DFT results

Compound & Symmetry & Method & Atomic volume [Å^3/atom] & measured \\
\hline
2H-ScCuO$_2$ & P6$_3$/mmc & PET-OMAD-S (machine-learned potential) & 12.5 & volume 12.79 Å³/atom (300 K, diffraction) \\